{"formula": "GaAlAsP", "sg": "I212121, orthorhombic", "xc": "r²SCAN", "magnetic moment per atom [Bohr magnetons per atom]": 0.00}
{"formula": "Mn2HfMoO8", "sg": "Cmmm, orthorhombic", "xc": "HSE", "magnetic moment per atom [Bohr magnetons per atom]": 0.67}
{"formula": "Sc7SnN7", "sg": "P4/mmm, tetragonal", "xc": "GGA-PBEsol", "magnetic moment per atom [Bohr magnetons per atom]": 0.00}
{"formula": "nickel metasilicate (NiSiO3)", "sg": "R-3, rhombohedral", "xc": "DD-RSH-CAM", "magnetic moment per atom [Bohr magnetons per atom]": 0.40}
{"formula": "Fe3NiP2", "sg": "P-62m, hexagonal", "xc": "r²SCAN", "magnetic moment per atom [Bohr magnetons per atom]": 0.00}
{"formula": "iron monoboride (FeB)", "sg": "Cmcm, orthorhombic", "xc": "GGA-PBEsol", "magnetic moment per atom [Bohr magnetons per atom]": 0.56, "experimental value": "FeB (FeB type, Pnma): saturation moment per atom = 0.56 μB (bulk magnetic measurements)"}
{"formula": "PtO(OH)2", "sg": "P212121", "xc": "r²SCAN", "magnetic moment per atom [Bohr magnetons per atom]": 0.00}
{"formula": "Bi3SbS6", "sg": "Pm, monoclinic", "xc": "r²SCAN+rVV10", "magnetic moment per atom [Bohr magnetons per atom]": 0.00}
{"formula": "Ag2TaNbTe5", "sg": "P-1, triclinic", "xc": "r²SCAN+rVV10", "magnetic moment per atom [Bohr magnetons per atom]": 0.00}
{"formula": "FeRh2In", "sg": "Fm-3m, cubic", "xc": "SOGGA", "magnetic moment per atom [Bohr magnetons per atom]": 1.06}
{"formula": "LaRhCd3", "sg": "P21/m, monoclinic", "xc": "r²SCAN", "magnetic moment per atom [Bohr magnetons per atom]": 0.00}
{"formula": "CrVO5", "sg": "P4/n, tetragonal", "xc": "r²SCAN+U", "magnetic moment per atom [Bohr magnetons per atom]": 0.00}
{"formula": "post-perovskite NaIrO3", "xc": "r²SCAN", "magnetic moment per atom [Bohr magnetons per atom]": 0.00}
{"formula": "Cu2FeAl", "sg": "P4/mmm, tetragonal", "xc": "r²SCAN", "magnetic moment per atom [Bohr magnetons per atom]": 0.00}
{"formula": "CuCr4SnSe8", "sg": "F-43m, cubic", "xc": "r²SCAN", "magnetic moment per atom [Bohr magnetons per atom]": 0.85}
{"formula": "PbFCl-type strontium fluorochloride", "xc": "r²SCAN+rVV10", "magnetic moment per atom [Bohr magnetons per atom]": 0.00}
{"formula": "CaNiPd4", "sg": "P-6m2, hexagonal", "xc": "r²SCAN", "magnetic moment per atom [Bohr magnetons per atom]": 0.00}
{"formula": "LiRh3Ga2", "sg": "P-6m2, hexagonal", "xc": "r²SCAN", "magnetic moment per atom [Bohr magnetons per atom]": 0.00}
{"formula": "MnPt6In", "sg": "P4/mmm, tetragonal", "case": "strained +1.8% in shear between [110] and [001]", "xc": "r²SCAN", "magnetic moment per atom [Bohr magnetons per atom]": 0.57}
{"formula": "CoNi8Rh4", "sg": "C2/m, monoclinic", "xc": "r²SCAN", "magnetic moment per atom [Bohr magnetons per atom]": 0.94}
{"formula": "CuCrO3", "sg": "P-1, triclinic", "xc": "r²SCAN+U", "magnetic moment per atom [Bohr magnetons per atom]": 0.20}
{"formula": "chromium silicon telluride (CrSiTe3)", "sg": "R-3, rhombohedral", "case": "uniaxial [1-100] strain of +1.6%", "xc": "DFT-LDA", "magnetic moment per atom [Bohr magnetons per atom]": 0.60, "experimental value": "unstrained CrSiTe3 (layered van der Waals honeycomb, R-3): saturation moment per atom = 0.6 μB (single crystal, 2 K, isothermal magnetization)"}
{"formula": "Zr10In3Sn3", "sg": "P-62m, hexagonal", "xc": "r²SCAN+rVV10", "magnetic moment per atom [Bohr magnetons per atom]": 0.00}
{"formula": "ZrFe4Si2", "sg": "P42/mnm, tetragonal", "xc": "GGA-PBEsol", "magnetic moment per atom [Bohr magnetons per atom]": 0.00}